Simulation summary

Compound & Symmetry & Case & experiment & Functional & Theoretical energy band gap [eV] \\
\hline
BaRa & P-6m2, #187 & - & - & r2SCAN & 0.0 \\
A-type lanthanum oxide & - & - & band gap = 5.5 eV & WC & 3.8 \\
Be3O4Sr & P-62c, #190 & - & - & r2SCAN+rVV10 & 4.5 \\
AuCl6Rb2Rh & Fm-3m, #225 & - & - & HSEsol & 1.1 \\
KScS2 & R-3m & - & - & HSE06 & 2.8 \\
arsenic dioxide & C2/c, #15 & - & - & r2SCANh & 3.5 \\
Br4GeNa2 & Fmm2, #42 & - & - & evGW0 & 4.2 \\
AgF5Li4 & C2/m, #12 & - & - & HSE06 & 4.8 \\
Ca3Mg3O12Te2 & R3, #146 & - & - & r2SCAN & 3.7 \\
cubic lithium bismuthide & - & - & band gap = 0.7 eV (thermal gap) & G0W0 with spin-orbit coupling & 0.7 \\
sphalerite-type cadmium telluride & - & - & band gap = 1.45 eV (298 K) & HSE06@PBE & 1.4 \\
FeO7RuSr3 & I4mm, #107 & - & - & r2SCAN+U & 0.0 \\
ordered Sc0.5Al0.5N & P4/mmm, #123 & -1.5% [110] uniaxial strain, lateral dimensions fixed & - & GLLB-SC & 2.2 \\
rhombohedral Al4C3 & R-3m & at 16 GPa & Al4C3 (R-3m) at ambient pressure: band gap = 3.0 eV (approximate value) & GW (G0W0 from PBE) & 2.1 \\
wurtzite silicon carbide & - & under 5 GPa pressure & SiC (2H, P63mc) at ambient pressure: band gap = 3.2 eV & GW (G0W0 from PBE) & 3.1 \\
Fe7NRh & P4_2/mmc, #131 & - & - & r2SCAN & 0.0 \\
CoOsP6 & C2/m, #12 & - & - & PBE & 0.0 \\
rock-salt barium sulfide & Fm-3m, #225 & ε_biax = +0.75% in the (111) plane & unstrained BaS (Fm-3m): band gap = 3.81 eV (an indirect gap, at an unstated temperature) & GW (G0W0 from PBE) & 3.4 \\
Ba2H2Te & I4/mmm & - & - & G0W0 with spin-orbit coupling & 3.0 \\
MgO3Zn2 & I-4m2, #119 & - & MgO3Zn2 (alloy, P63mc): band gap = 3.99 eV (film, optical transmission) & HSE06@PBE & 3.2 \\
delafossite copper indium oxide & - & - & - & PBEsol & 0.4 \\
Mo2AsB & P-6m2 & - & - & PBEsol & 0.0 \\
MoSeTe & R3m, #160 & - & - & HSE06@PBE & 1.0 \\
GaBP2 & P-4m2 & on the lattice of GaBAs2 & - & HSE06 & 1.4 \\